Computed values

When LiCrO3 (space group R3c) (double counting: following, bands: pbesol, kelvin: 600) is calculated with PBEsol+DMFT at 600 K, paramagnetic, the energy gap from paramagnetic DMFT is 0.0 eV, the mass renormalisation factor within DMFT is 1.68, the Sommerfeld parameter γ per f.u. in dynamical mean-field theory (DMFT) is 23.7 mJ/(mol K²), the maximum persistent local moment μ_loc (one Cartesian component, paramagnetic DMFT) is 0.71 μ_B and the largest unscreened (instantaneous) local moment along one axis within DMFT is 1.83 μ_B.
We ran PBEsol+DMFT at 600 K with a fixed double counting, paramagnetic on Hf2TiN (space group Immm) and found that its energy gap from paramagnetic DMFT is 0.0 eV, its mass renormalisation factor within DMFT is 1.09, its Sommerfeld parameter γ per f.u. in dynamical mean-field theory (DMFT) is 5.3 mJ/(mol K²), its largest unscreened (instantaneous) local moment along one axis within DMFT is 1.54 μ_B and its maximum persistent local moment μ_loc (one Cartesian component, paramagnetic DMFT) is 0.11 μ_B.
We ran r2SCAN+DMFT at 600 K with a fixed double counting, paramagnetic on NiCoVMg3 (space group F-43m, no. 216) (double counting: fixed, bands: r2scan, kelvin: 600) and found that its energy gap from paramagnetic DMFT is 0.0 eV, its mass renormalisation factor within DMFT is 1.30, its Sommerfeld parameter γ per f.u. in dynamical mean-field theory (DMFT) is 15.6 mJ/(mol K²), its maximum persistent local moment μ_loc (one Cartesian component, paramagnetic DMFT) is 0.33 μ_B and its largest unscreened (instantaneous) local moment along one axis within DMFT is 1.92 μ_B.
Experiment gives Fe (Im-3m) a band gap of 0 eV (a metal, no gap). We ran r2SCAN+DMFT at 600 K with a fixed double counting, paramagnetic on Fe (space group I-43m) (double counting: fixed, bands: r2scan, kelvin: 600) and found that its energy gap from paramagnetic DMFT is 0.0 eV, its maximum persistent local moment μ_loc (one Cartesian component, paramagnetic DMFT) is 2.33 μ_B and its largest unscreened (instantaneous) local moment along one axis within DMFT is 2.68 μ_B.
When InMnTi2 (space group Fm-3m, no. 225) (double counting: fixed, bands: pbesol, kelvin: 600) is calculated with PBEsol+DMFT at 600 K with a fixed double counting, paramagnetic, the energy gap from paramagnetic DMFT is 0.0 eV, the mass renormalisation factor within DMFT is 2.17, the Sommerfeld parameter γ per f.u. in dynamical mean-field theory (DMFT) is 9.9 mJ/(mol K²), the long-time local moment from DMFT is 1.81 μ_B and the instantaneous on-site magnetic moment m_inst (DMFT) is 2.63 μ_B.
We ran PBEsol+DMFT at 600 K with a fixed double counting, paramagnetic on Ti2W8Mn5 (space group P42/mnm) (double counting: fixed, bands: pbesol, kelvin: 600) and found that its energy gap from paramagnetic DMFT is 0.0 eV, its mass renormalisation factor within DMFT is 1.52, its Sommerfeld parameter γ per f.u. in dynamical mean-field theory (DMFT) is 49.1 mJ/(mol K²), its maximum persistent local moment μ_loc (one Cartesian component, paramagnetic DMFT) is 0.93 μ_B and its largest unscreened (instantaneous) local moment along one axis within DMFT is 2.24 μ_B.
When Y2Co2Pd (space group I4/mmm) (double counting: fixed, bands: r2scan, kelvin: 600) is calculated with r2SCAN+DMFT at 600 K with a fixed double counting, paramagnetic, the energy gap from paramagnetic DMFT is 0.0 eV, the maximum persistent local moment μ_loc (one Cartesian component, paramagnetic DMFT) is 0.68 μ_B and the largest unscreened (instantaneous) local moment along one axis within DMFT is 1.50 μ_B.
When GaRhNiMn4Si (space group Pmm2, no. 25) (double counting: fixed, kelvin: 600) is calculated with r2SCAN+DMFT at 600 K with a fixed double counting, paramagnetic, the energy gap from paramagnetic DMFT is 0.0 eV and the largest unscreened (instantaneous) local moment along one axis within DMFT is 3.34 μ_B.
When Co7Si (space group Fm-3m, no. 225) is calculated with PBEsol+DMFT at 600 K with a fixed double counting, paramagnetic, the energy gap from paramagnetic DMFT is 0.0 eV, the mass renormalisation factor within DMFT is 1.88, the Sommerfeld parameter γ per f.u. in dynamical mean-field theory (DMFT) is 69.5 mJ/(mol K²), the instantaneous on-site magnetic moment m_inst (DMFT) is 1.62 μ_B and the long-time local moment from DMFT is 0.72 μ_B.
When VTi2C3 (space group Immm, no. 71) is calculated with PBEsol+DMFT at 600 K with a fixed double counting, paramagnetic, the energy gap from paramagnetic DMFT is 0.0 eV, the mass renormalisation factor within DMFT is 1.14, the Sommerfeld parameter γ per f.u. in dynamical mean-field theory (DMFT) is 5.6 mJ/(mol K²), the largest unscreened (instantaneous) local moment along one axis within DMFT is 1.72 μ_B and the maximum persistent local moment μ_loc (one Cartesian component, paramagnetic DMFT) is 0.13 μ_B.
When TiNb4S8 (space group R3m) (double counting: fixed, bands: pbesol, kelvin: 600) is calculated with PBEsol+DMFT at 600 K with a fixed double counting, paramagnetic, the energy gap from paramagnetic DMFT is 0.0 eV, the mass renormalisation factor within DMFT is 1.21, the Sommerfeld parameter γ per f.u. in dynamical mean-field theory (DMFT) is 3.8 mJ/(mol K²), the maximum persistent local moment μ_loc (one Cartesian component, paramagnetic DMFT) is 0.20 μ_B and the largest unscreened (instantaneous) local moment along one axis within DMFT is 1.67 μ_B.
We ran r2SCAN+DMFT at 600 K with J = 0.2 eV and a fixed double counting, paramagnetic on Al2MnCr4 (space group I4/mmm, no. 139) (j: 0.2, double counting: fixed, bands: r2scan, kelvin: 600) and found that its energy gap from paramagnetic DMFT is 0.0 eV, its mass renormalisation factor within DMFT is 1.29, its Sommerfeld parameter γ per f.u. in dynamical mean-field theory (DMFT) is 31.9 mJ/(mol K²), its maximum persistent local moment μ_loc (one Cartesian component, paramagnetic DMFT) is 0.30 μ_B and its largest unscreened (instantaneous) local moment along one axis within DMFT is 1.74 μ_B.